In the laboratory, MnAlCu2 (Fm-3m, 16 atoms per cell, diffraction) shows a cell volume V of 210.6 Å³.
According to lab measurements, Sr3TbRhO6 (R-3c, hexagonal axes, Z = 6, powder X-ray diffraction) has a cell volume V of 940.1 Å³.